C$_{12}$H$_{14}$Cl$_2$N$_2$OS (P$\bar{1}$) was studied in r2SCAN+rVV10, where its oxygen electric field gradient (V$_{zz}$) equals -15.2 ×10²¹ V/m², its O-site field-gradient asymmetry parameter equals 0.08, its O NQCC (absolute value) equals 9.44 MHz, its frequency of the uppermost O NQR line equals 2.83 MHz, its sulfur electric field gradient (V$_{zz}$) equals 20.4 ×10²¹ V/m² and its S-site field-gradient asymmetry parameter equals 0.73.
Within MACE-MPA-0 (machine-learned potential), V$_{\mathrm{N}}^{0}$ in Bi1 N2 Sb1 Sr6 (Fm$\bar{3}$m) (30-atom cell, from the pure elements) is found to have an E$_f$ of 2.21 eV.
Within r2SCAN+rVV10, Dy2 Pm1 Se6 Tl3 (C2/m) (remark: 4f levels left out) is found to have an energy above the ground-state hull of 2 meV atom⁻¹, a mass per unit volume of 7.46 g cm⁻³ and a formation enthalpy with spin-orbit coupling of -1.567 eV per atom.
Within r2SCAN with HSE06 band edges, interstitial As in wurtzite AlN (P63mc) is found to have a (+3/+2) triple donor level above the valence band of 2.00 eV, a (+3/+2) triple donor level below the conduction band of 3.60 eV, a (0/-1) acceptor level above the valence band of 3.53 eV and a (0/-1) acceptor level below the conduction band of 2.07 eV.
Within DFT-r2SCAN, Al2 Cu1 Pt1 Ru2 (C2) is found to have a calculated band gap E$_g$ of 0.00 eV.
Cl2 F1 Fe1 K1 (P4/mmm) was studied in r2SCAN+U, where its volume equals 20.6 Å³/atom.
Within DFT-r2SCAN, La5Ir2Ag (I4/mcm) is found to have a logarithmic volume derivative of the magnetic moment of -3.01 and a bulk modulus of 43.3 GPa.
Rb3TaO4 (Pnma) was studied in derived from the study of a defect (r2SCAN, against HSE06's band edges), and from the study of self-trapping (r2SCAN, with the carrier's self-interaction removed), where its energy cost of replacing a hole with a proton equals -1.66 eV.
Ag1 Te1 (C2/m) was studied in r2SCAN+rVV10, where its silver electric field gradient (V$_{zz}$) equals 4.91 ×10²¹ V/m², its Ag-site field-gradient asymmetry parameter equals 0.13, its tellurium electric field gradient (V$_{zz}$) equals 45.1 ×10²¹ V/m² and its Te-site field-gradient asymmetry parameter equals 0.13.
Mn$_{\mathrm{In}}$ in Cd1 In1 P1 S1 (R3m) (in the growth that favours it most) was studied in r2SCAN+rVV10 with HSE06 band edges (remark: further charges may be stable), where its formation energy at the VBM for charge state -1 equals 1.80 eV.
In experiments on BaCu2SnSe4 (Ama2), the optical gap is 1.72 eV (roughly, at an unstated temperature). BCTSe (Ama2) was studied in DFT-HSE06, where its calculated band gap E$_g$ equals 1.56 eV.
amorphous Si–Y–Sc–O–N (21.9 at.% Si, 11.5 at.% Y, 5 at.% Sc, 47.4 at.% O and 14.2 at.% N) was studied in DFT-r2SCAN (remark: a learned potential made the glass), where its per-atom formation energy equals -2.812 eV per atom.